Calculated properties

Task: estimate the r2SCAN+rVV10 result for C₁₆H₁₃BF₂O₃ in P-1, No. 2.
Answer: volume 9.2 Å³/atom

Task: estimate the r2SCAN result for Zn2ScO2(PO4) in C2/c.
Answer: electrons per atom (filled shells, Zn 3d) 9.9, band centre from the valence band top (filled shells, Zn 3d) -4.23 eV, electrons per atom (filled shells, Sc 3d) 1.1, band centre from the valence band top (filled shells, Sc 3d) -3.33 eV, electrons per atom (filled shells, P 3p) 1.0 and band centre from the valence band top (filled shells, P 3p) -5.81 eV

Q: What does r2SCAN give for the Mg-In-Sn compound Mg₃In₆Sn₂ in P1, No. 1?
A: The electrons per atom (filled shells, Sn 5p) is 2.7 and the band centre from the Fermi level (filled shells, Sn 5p) is -2.90 eV.

Q: What does WC give for the cadmium tin selenide CdSnSe₂ in P4/mmm, No. 123 (keeping the CdHgSe₂ lattice)?
A: The density of states within about 0.2 eV of the Fermi level is 0.189 states/eV per atom and the mean Fermi velocity is 7.704 10⁵ m/s.

Task: estimate the r2SCAN result for the magnesium cadmium sulfide MgCd₃S₄ in R3m, No. 160 (under biaxial strain of -1.5% in the (10-10) plane).
Answer: volume 24.4 Å³/atom

Task: estimate the r2SCAN result for the Ba-Pt compound Ba₄Pt in Pm-3m, No. 221.
Answer: states at Fermi level with spin-orbit coupling 0.87 per eV per atom

Task: estimate the r2SCAN+rVV10 result for TlSbTeSe in R3m, No. 160.
Answer: energy above hull 5 meV/atom, cohesive energy 2.90 eV/atom, density 7.17 g/cm³ and formation energy with spin-orbit coupling -0.275 eV/atom

Q: What does PET-OMat-S (machine-learned potential) give for the Pt-Pd-Cu compound Pt₂Pd₃Cu in P4/mmm, No. 123 (ε = +1.6% along [100], all other strain components zero)?
A: The energy relative to the unstrained cell is 3.169 meV/atom and the uniaxial stress, positive in tension is 4.118 GPa.

Q: What does r2SCAN give for the La-Y-Ag-Pb compound LaYAg₂Pb₂ in P3m1, No. 156?
A: The nearest neighbours (Ag–Pb) is 2.86 Å, the nearest neighbours (Y–Ag) is 3.11 Å and the nearest neighbours (La–Ag) is 3.24 Å.

Task: estimate the r2SCAN result for the lutetium germanide Lu₃Ge₄ in Cmcm, No. 63.
Answer: interband ε2 (3 eV) 19 and interband ε2 (5 eV) 10

Task: estimate the r2SCAN result for the manganese arsenide MnAs₂ in Pnnm, No. 58.
Answer: nearest neighbours (As–As) 2.42 Å and nearest neighbours (Mn–As) 2.50 Å

Task: estimate the rVV10 result for C₄H₅N₃O₅ in P-1, No. 2.
Answer: volume 9.5 Å³/atom
In experiments on it, the volume is 9.84 Å³/atom (170 K, diffraction).

Q: What does r2SCAN+U give for the barium vanadium oxide BaV₃O₈ in P2₁/m, No. 11?
A: The density is 4.29 g/cm³ and the energy above competing phases is -16 meV/atom.

Task: estimate the r2SCAN result for the platinum aluminum oxide PtAlO₂ in R-3m, No. 166.
Answer: volume 10.4 Å³/atom

Task: estimate the r2SCAN+rVV10 result for CsSbO₃ in Fd-3m, No. 227.
Answer: volume 15.8 Å³/atom

Q: What does r2SCAN give for the Hf-Zr-In compound HfZr₁₂In₃ in P4/mmm, No. 123?
A: The absorption of a small sphere in water (400 to 700 nm) is 15 μm²/μm³ and the absorption of a small sphere in water (700 to 1350 nm) is 4.3 μm²/μm³.

Q: What does r2SCAN give for the (130) surface plane of magnesium mercury selenide MgHg₂Se₃ in Imm2, No. 44?
A: The surface energy is 0.29 J/m2.

Q: What does HSE06 give for a Pd-on-Al substitution (PdAl) in glassy Al₂O₃ (site-to-site average) (remark: this method missed its lab check; a learned potential made the glass)?
A: The vertical level above valence band (charge -1 to 0) is 0.48 eV, the vertical level below conduction band (charge -1 to 0) is 4.99 eV, the vertical level above valence band (charge -2 to -1) is 2.00 eV, the vertical level below conduction band (charge -2 to -1) is 3.46 eV, the vertical level above valence band (charge -3 to -2) is 3.01 eV and the vertical level below conduction band (charge -3 to -2) is 2.45 eV.

Q: What does r2SCAN give for the yttrium scandium zirconium nitride YSc₂ZrN₄ in R3m, No. 160?
A: The nearest neighbours (Sc–N) is 2.25 Å, the nearest neighbours (Zr–N) is 2.27 Å and the nearest neighbours (Y–N) is 2.36 Å.

Q: What does r2SCAN give for SrCo2In9 in P6/mmm?
A: The mean Bader charge (Sr) is 1.43 e, the mean Bader charge (Co) is -0.54 e and the mean Bader charge (In) is -0.04 e.

Task: estimate the SevenNet-0 (machine-learned potential) result for SrKCO₃F in P-6m2, No. 187 (under biaxial strain of -3% in the (0001) plane).
Answer: energy relative to the unstrained cell 10.63 meV/atom and mean in-plane stress, positive in tension -3.680 GPa

Task: estimate the r2SCAN result for Mn10Zn2C5 in C2/m.
Answer: magnetic moment 1.54 μB/atom

Task: estimate the r2SCAN+rVV10 result for glassy Zr–La–O–N (28.3 at.% Zr, 7.5 at.% La, 57.2 at.% O and 7.1 at.% N) (remark: a learned potential made the glass).
Answer: harmonic heat capacity (500 K) 0.487 J/(g K) and harmonic heat capacity (600 K) 0.502 J/(g K)

Q: What does r2SCAN give for the Mg-Au-Zn compound MgAu₅Zn in P4/mmm, No. 123?
A: The colour CIELAB (L*) is 91, the colour CIELAB (a*) is -3, the colour CIELAB (b*) is 18 and the colour CIELAB (C*) is 18.